Compound, Space group, System, lab value, Theory, Result
AlLiNaF5, C2/c, -, -, r²SCAN, theoretical direct band gap 8.03 eV
ReTaO6, Pc, -, -, HSE06, theoretical direct band gap 1.53 eV
In2NpCl3F3, Amm2, -, -, r²SCAN, theoretical direct band gap 0.17 eV
KBr2Cl, Cm, -, -, r2SCAN+rVV10, theoretical direct band gap 2.60 eV
Ba3Te3O8Br2, Pnma, -, -, r²SCAN, theoretical direct band gap 3.83 eV; theoretical band gap in the presence of spin-orbit coupling 3.73 eV
CuCoF4, I4/mcm, -, -, HSE06, theoretical direct band gap 5.16 eV
C6H5N3O4, P-1, -, -, HSE06, theoretical direct band gap 3.26 eV; theoretical band gap in the presence of spin-orbit coupling 3.25 eV
C22H30MgN4O12, P-1, -, -, HSE06, theoretical direct band gap 4.59 eV; theoretical band gap in the presence of spin-orbit coupling 4.57 eV
SiOF2, Pnna, -, -, HSE06, theoretical direct band gap 8.41 eV; theoretical band gap in the presence of spin-orbit coupling 8.41 eV
NaAcPdO3, Immm, -, -, HSE06, theoretical direct band gap 2.25 eV; theoretical band gap in the presence of spin-orbit coupling 1.75 eV; theoretical lowest direct energy gap with spin–orbit effects 2.27 eV
CrP4, C2/c, -, -, PBE0, theoretical direct band gap 1.94 eV
ZnSb2O6, P42/mnm, on the r2SCAN structure, "band gap = 3.38 eV (tri-rutile, single crystal, optical absorption)", evGW0, theoretical direct band gap 3.55 eV
Rb2Cs2OI2, I4/mmm, -, -, HSE06, theoretical direct band gap 2.36 eV; theoretical band gap in the presence of spin-orbit coupling 2.36 eV; theoretical lowest direct energy gap with spin–orbit effects 2.36 eV
ZrSeS, Pmn21, -, "ZrSeS (P-3m1): band gap = 1.46 eV (single crystal, n-type, approximate)", HSE06, theoretical direct band gap 1.46 eV; theoretical band gap in the presence of spin-orbit coupling 1.29 eV
Hg2CN2Cl2, P2_1/c, -, -, r²SCAN, theoretical direct band gap 2.24 eV; theoretical band gap in the presence of spin-orbit coupling 2.24 eV
lead palladium oxide, Pccm, -, -, r2SCAN+rVV10, theoretical direct band gap 0.13 eV